Calculated properties

When tetragonal ZrBaN2 [P4/nmm, tetragonal] (at 16 GPa) is calculated with HSE06 hybrid DFT, the computed lowest direct band-gap energy E_dir is 1.882 eV. Experiment gives ZrBaN2 (P4/nmm) at ambient pressure a smallest direct gap of 1.99 eV (298 K, diffuse reflectance).